Computed values

crystal; symmetry; case; functional; remark; result; lab value
half-Heusler NiTbSb; -; hole-type charge carriers; r2SCAN + spin-orbit coupling; The undoped crystal's own electrons and holes change the coefficient by 10 μV/K or more up to 10¹⁹ per cm³ at 600 K and up to 10²⁰ at 900 K, and the second set's often at heavier doping and lower temperature too. Those values hang on the gap, and on giving electrons and holes the same relaxation time. In the DFT code and without spin-orbit coupling, HSE06 gives these bands a gap of 0.47 eV; "thermopower at 300 K for a doping level of 1e+18 cm⁻³ 479 μV K⁻¹; thermopower at 300 K for a doping level of 1e+19 cm⁻³ 286 μV K⁻¹; thermopower at 300 K for a doping level of 1e+20 cm⁻³ 122 μV K⁻¹; thermopower at 300 K for a doping level of 1e+21 cm⁻³ 34 μV K⁻¹"; -
CrInMgO4; P4122, #91; -; r2SCAN+U and HSE06; -; "peak electromechanical coupling k² of the shear thickness mode 0.0 %; maximum effective transverse piezoelectric coefficient e31,f 0.03 C m⁻²; largest energy harvesting figure of merit e31,f²/ε 0.01 GPa"; -
EuKGeSe4; P21/m, #11; -; r2SCAN+rVV10; -; cell volume per atom 28.1 Å³ per atom; -
ReCoSr2O6; R-3, #148; -; r2SCAN+U; -; "magnitude of the Co spin magnetic moment with spin-orbit coupling 2.59 Bohr magnetons; magnitude of the Re spin magnetic moment with spin-orbit coupling 0.38 Bohr magnetons; total spin mag. moment incl. SO coupling 2.07 μB per formula unit"; -
AuY; Cmcm, #63; -; PBEsol + spin-orbit coupling; -; "electrical resistivity along the a axis at 300 K 26 uOhm cm; 300 K resistivity in the b direction 41 uOhm cm; resistivity ρc at T = 300 K 32 uOhm cm"; -
Au2SbCuIn2; P-4m2, #115; -; r2SCAN; -; "volumetric mass density 9.982 g/cm3; mean nearest-neighbor separation 2.774 Å; cell length a 4.503 Å; c lattice constant 6.637 Å; average nearest-neighbor distance at the 8-coordinate Sb site 3.027 Å"; -
Pb2K2O3; I213, #199; -; r2SCAN; -; bulk modulus B 24 GPa; -
Cr4CoNiS8; F-43m, #216; -; r2SCAN; -; "electron DOS mass mde 2.3 mₑ; effective DOS Nc (T = 300 K) 8.8e+19 cm⁻³; separation between the lowest conduction band and the next one of the same spin 0.00 eV; energy of the opposite-spin conduction band minimum above the CBM 0.71 eV; hole effective mass 1.0 mₑ; density-of-states mass md* for holes 1.6 mₑ"; -
VPbO3Cl; Pnma, #62; geometry from r2SCAN plus rVV10 nonlocal correlation; PBE0; -; calculated band gap 3.91 eV; band gap = 2.25 eV (powder, diffuse reflectance)
film of PtS(110) (P42/mmc) on Mg2SiO4(100) (Pnma); -; -; r2SCAN+rVV10; -; "ideal work of separation (W_sep) 1.53 J m⁻²; shortest interatomic distance across the interface 2.22 Å; potential step due to the interface dipole 3.05 eV"; -
LuTi2Ga4; I4/mmm; -; r2SCAN; -; "number of 4s electrons per gallium atom in filled states 1.0; occupied Ga 4s band centre relative to EF -6.85 eV; number of 4p electrons per gallium atom in filled states 2.3; occupied Ga 4p band centre relative to EF -3.16 eV"; -
Sr2PtBr8; C2/m; -; r2SCAN+rVV10 shifted to the HSE06 gap; -; "refractive index in the long-wavelength limit 2.06; ε_inf 4.25; real part of the complex refractive index at 589 nm 2.27; long-wavelength birefringence 0.092; birefringence Δn at 589 nm 0.216; direct-transition absorption onset at α = 1 × 10⁴ cm⁻¹ 2.42 eV"; -
CH5B9Br5Cs; P4/nmm, #129; -; r2SCAN and r2SCAN+rVV10; -; static εr 4.0; -
LiMgHf2Rh4; R-3m; -; r2SCAN; -; average interband dielectric loss factor ε″ over the 800–2500 nm band 48; -
Al4Pt3NiY2; P-4m2, #115; -; r2SCAN; -; density of states at the Fermi energy 0.64 per eV per atom; -
Ni2MgLaGe2; P-3m1, #164; -; r2SCAN; -; "average La Bader charge 1.50 e; average Mg Bader charge 1.60 e; average Ni Bader charge -0.66 e; average Ge Bader charge -0.89 e"; -
Ir6ScSi4; P-6m2, #187; -; r2SCAN; -; heat of formation -0.86 eV atom⁻¹; -
SnScTe; P4/nmm, #129; under 2 GPa pressure; PET-OMat-S (machine-learned potential); -; softest optical mode frequency at q = 0 (negative if unstable) 40.50 1/cm; -
VSiC2; P3m1; -; MACE-MPA-0 (machine-learned potential); -; heat of formation -0.04 eV atom⁻¹; -
ZnSm2BaO5; Pnma, #62; -; r2SCAN; -; "barium electric field gradient (Vzz) 11.8 ×10²¹ V/m²; Ba quadrupolar asymmetry parameter ηQ 0.19; magnitude of e²qQ/h at the Ba site 67.5 MHz; highest Ba NQR frequency 33.9 MHz; zinc electric field gradient (Vzz) 3.76 ×10²¹ V/m²; Zn quadrupolar asymmetry parameter ηQ 0.13"; -
CsSrHoCl6; P312; -; HSE06; 4f levels left out; calculated direct gap Eg^dir 7.01 eV; -
AgAsOS; P21, #4; -; r2SCAN; -; bulk modulus B 21 GPa; -
Ca6Si2NF; Fm-3m; electrons; r2SCAN + spin-orbit coupling; The undoped crystal's own electrons and holes change the coefficient by 10 μV/K or more up to 10¹⁸ per cm³ at 600 K and up to 10¹⁹ at 900 K, and the second set's often at heavier doping and lower temperature too. Those values, of which some even have their sign reversed, hang on the gap, and on giving electrons and holes the same relaxation time. r2SCAN usually makes a gap too narrow. HSE06 gives these bands a gap of 0.66 eV; "thermopower at 900 K for a doping level of 1e+18 cm⁻³ 17 μV K⁻¹; thermopower at 900 K for a doping level of 1e+19 cm⁻³ -204 μV K⁻¹; thermopower at 900 K for a doping level of 1e+20 cm⁻³ -157 μV K⁻¹; thermopower at 900 K for a doping level of 1e+21 cm⁻³ -60 μV K⁻¹"; -
AlSr3Sb3; Cmce, #64; Mg-on-Al substitution; HSE06; -; "(-1/0) level relative to the valence band maximum 0.03 eV; (-1/0) level's depth below the conduction band minimum 1.00 eV"; -
CuYS2; Pnma, #62; temperature: 300 K; r2SCAN; -; "wavenumber below which vibrational modes carry 50% of the heat current 40 1/cm; wavenumber below which vibrational modes carry 90% of the heat current 119 1/cm"; -
film of TiAlN2(001) (P4/mmm) [rock salt (100)] on Bi2Te3(0001) (R-3m); -; -; r2SCAN+rVV10; -; shortest interatomic distance across the interface 2.93 Å; -
GaNiEr3S7; P63, #173; temperature: 600 K; r2SCAN; -; "κ_lat (a axis) 0.77 W/m·K; lattice contribution to the b-axis thermal conductivity 0.77 W/m·K; κL along c 1.2 W/m·K"; -
HfSiS–ML arsenene interface; -; -; r2SCAN+rVV10; -; "work of separation without relaxation 0.257 J m⁻²; sheet-to-surface distance 3.374 Å; work function Φ of the contact 4.734 eV; vacuum level with the sheet relative to that without it 0.055 eV"; -
Pd2Sr; P63/mmc, #194; -; r2SCAN; -; average interband dielectric loss factor ε″ over the 800–2500 nm band 29; -
Ga5AgTe8; C2, #5; -; HSE06 + spin-orbit coupling; -; "undoped conductivity σ divided by scattering time τ at 300 K 1.5e-05 ×10¹⁸ per Ω m s; undoped conductivity σ divided by scattering time τ at 600 K 0.011 ×10¹⁸ per Ω m s; undoped conductivity σ divided by scattering time τ at 900 K 0.14 ×10¹⁸ per Ω m s"; -
BiIn2Ni4Ti4Sb; I-4, #82; -; r2SCAN+rVV10; -; "hole effective mass mh* harmonically averaged over directions 0.869 mₑ; formation energy referenced to the I-42d phases of Ti2Ni2InSb and Ti2Ni2InBi 0.785 meV atom⁻¹"; -
Ba4OF6; P63mc, #186; -; r2SCAN; -; "minimum Ba–O interatomic distance 2.40 Å; minimum Ba–F interatomic distance 2.65 Å"; -